Calculated properties

formula, space group, system, functional, result, lab value
CdZn2STe2, P3m1, "(11-20) face, thickness t = 8.5 Å", HSE06, calculated Eg (direct) 2.494 eV, -
CaIn2I4, C2/m, -, HSE06, calculated Eg (direct) 3.015 eV, -
CaZrN2, P4/nmm, -, HLE17, calculated Eg (direct) 1.825 eV, -
MgGeN2, R-3m, uniaxially strained by +1% along [1-100], DD-r2SCANH, calculated Eg (direct) 4.866 eV, "MgGeN2 (Pna21): band gap 4.28 eV (film, optical transmittance)"
AlOCl, -, "sheet, fixed VOCl cell", HSEsol, calculated Eg (direct) 7.047 eV, -
ScAgTe2, R3m, -, evGW0@r2SCAN, calculated Eg (direct) 2.336 eV, -
fluorite HfO2, -, -, r2SCANh, calculated Eg (direct) 5.167 eV, "HfO2 (monoclinic, P21/c): smallest direct gap 5.61 eV (powder, 300 K, diffuse reflectance)"
K2NiF4-type Ba2ZrO4, -, -, r2SCAN+D3(BJ)-ATM, calculated Eg (direct) 3.775 eV, -
ScBiO3, Cc, -1.5% equibiaxial strain in (100), PBEsol, calculated Eg (direct) 2.664 eV, -
K2PtP2, Cmcm, -, B1WC, calculated Eg (direct) 1.710 eV, -
BeCd2Zn5Se8, R3m, -, r2SCAN, calculated Eg (direct) 1.456 eV, -
GaAl2P3, P3m1, -1.2% equibiaxial strain in (0001), GLLB-SC, calculated Eg (direct) 3.374 eV, -
YHfNO2, I212121, under 20 GPa pressure, HSE06, calculated Eg (direct) 4.329 eV; hole conductivity effective mass (directional harmonic mean) 0.980 m₀, -
BiInS3, P21/m, "under biaxial strain of +1.6% in the (010) plane, other dimensions fixed", PBEsol, calculated Eg (direct) 1.560 eV, "BiInS3 (Pnma): band gap 1.3 eV (film, 500 nm, optical absorption)"
ZrSnTe4, Cmc21, uniaxially strained by +2.25% along [010], LDA, calculated Eg (direct) 0.288 eV, -
BN, Fmm2, -, HSE06, calculated Eg (direct) 5.921 eV, "BN (hexagonal (h-BN), P63/mmc): smallest direct gap 6.4 eV (film, 300 K, photocurrent spectroscopy)"